Simulation summary

We ran DSH on zinc telluride and found that its calculated smallest direct gap is 2.464 eV. Experiment gives it a band gap of 2.26 eV (cubic, 300 K).
We ran TASK on AlBN₂ [R3m, No. 160] (ε_[0001] = -0.8%, uniaxial) and found that its calculated smallest direct gap is 5.305 eV.
When MgZn6Te7 [R3m] is calculated with r2SCANh, the calculated smallest direct gap is 2.381 eV.
We ran CAM-B3LYP on Bi₃O₄Cl [P4/mmm, No. 123] (in the Bi₃O₄Br lattice) and found that its calculated smallest direct gap is 5.416 eV.
We ran PBE0-1/3 on In7P4As3 [R3m] and found that its calculated smallest direct gap is 1.876 eV.
We ran HSE06 on Ga₃PAs₂ [P3m1, No. 156] and found that its calculated smallest direct gap is 1.690 eV.
When HgZrF₆ [P-31c, No. 163] is calculated with r2SCAN, the calculated smallest direct gap is 4.380 eV.
We ran B3LYP on Mg₄ZnO₅ [Immm, No. 71] (at a pressure of 2 GPa) and found that its calculated smallest direct gap is 5.997 eV.
When BaSn₂F₆ [Immm, No. 71] is calculated with PBEsol, the calculated smallest direct gap is 3.813 eV.
When Rb₂PdHg₂Cl₈ [C2/m, No. 12] (+1.5% shear, axes [010] and [001]) is calculated with HSE12, the calculated smallest direct gap is 3.920 eV.
We ran HSE06 on LiInSSe [I2₁2₁2₁, No. 24] (ε_[100] = +3%, uniaxial) and found that its calculated smallest direct gap is 2.875 eV.
We ran r2SCAN on Ag2Zn2AlGaSe6 [P1] and found that its calculated smallest direct gap is 0.849 eV.
When Ba₂SrTi₃O₉ [Pm, No. 6] is calculated with HSE06, the calculated smallest direct gap is 3.749 eV.
We ran revPBE0+SOC on ThCdNAs [R-3m, No. 166] (ε_[11-20] = -1.5%, uniaxial) and found that its calculated smallest direct gap is 1.696 eV, its energy difference ΔE with respect to the unstrained lattice is 1.876 meV/atom and its uniaxial stress (tension positive) is -1.899 GPa.
When Mg2Cd3S4Se [Imm2] (on the lattice of Mg2Zn3S4Se) is calculated with SCAN, the calculated smallest direct gap is 2.550 eV.
We ran HSE06 on In₂GaP₃ [P3m1, No. 156] and found that its calculated smallest direct gap is 1.379 eV.
We ran HSE06 on NiPbH₆ [R-3m, No. 166] and found that its calculated smallest direct gap is 3.230 eV and its hole effective mass m_h* harmonically averaged over directions is 0.394 m_e.
When GaAl₂N₃ [Imm2, No. 44] (at a pressure of 20 GPa) is calculated with DD-PBE0, the calculated smallest direct gap is 5.234 eV. Experiment gives GaAl2N3 (alloy, P63mc) a band gap of 4.87 eV (film, optical transmittance and reflectance).
When tetragonal potassium niobate ((110) biaxial strain, ε = -2%) is calculated with HSE06, the calculated smallest direct gap is 3.755 eV, the energy difference ΔE with respect to the unstrained lattice is 8.443 meV/atom and the average in-plane stress (tensile positive) is -5.136 GPa.
When Sn₄SSeTe₂ [R3m, No. 160] is calculated with LDA, the calculated smallest direct gap is 0.271 eV.
When CsKZrF₆ [P312, No. 149] is calculated with HSE06, the calculated smallest direct gap is 8.912 eV.
We ran DD-PBE0 on TiGeO₄ [Cmmm, No. 65] (in the HfGeO₄ lattice) and found that its calculated smallest direct gap is 2.314 eV.
We ran r2SCAN+D4 on SrMgS₂ [P4/mmm, No. 123] (in the CaMgS₂ lattice) and found that its calculated smallest direct gap is 2.751 eV.
We ran PBEsol on a (100)-oriented surface of LaInOSe₂ [P4/nmm, No. 129] (8.2 Å thick layer) and found that its calculated smallest direct gap is 1.268 eV.
When tetragonal scheelite BiVO4 [I41/a] (-3% biaxial strain in the (110) plane) is calculated with HSE06, the calculated smallest direct gap is 3.194 eV.
We ran HSE06 on In5As4Sb [I-4] and found that its calculated smallest direct gap is 0.307 eV.
We ran HSE06 on K₂CaTa₂O₇ [I4/mmm, No. 139] and found that its calculated smallest direct gap is 4.049 eV.
When C16H6S6 [C2/c] is calculated with optB88-vdW, the calculated smallest direct gap is 1.697 eV.
We ran HISS on a (010)-oriented surface of cobalt phosphosulfide [P2₁/c, No. 14] (13.4 Å thick layer) and found that its calculated smallest direct gap is 1.404 eV.
When BiSbV₂O₈ [P2, No. 3] ((100) plane strained biaxially by +4.5%, remaining dimensions unchanged) is calculated with HSE06, the calculated smallest direct gap is 3.680 eV.
When Ca2CdSbBi [Cmc21] is calculated with r2SCAN+D4, the calculated smallest direct gap is 0.501 eV.
When Ta2O5 [C2/m] (-0.75% biaxial strain in the (010) plane) is calculated with WC, the calculated smallest direct gap is 3.296 eV. Measurements on unstrained Ta2O5 (Amm2) find a band gap of 4.0 eV (powder, diffuse reflectance).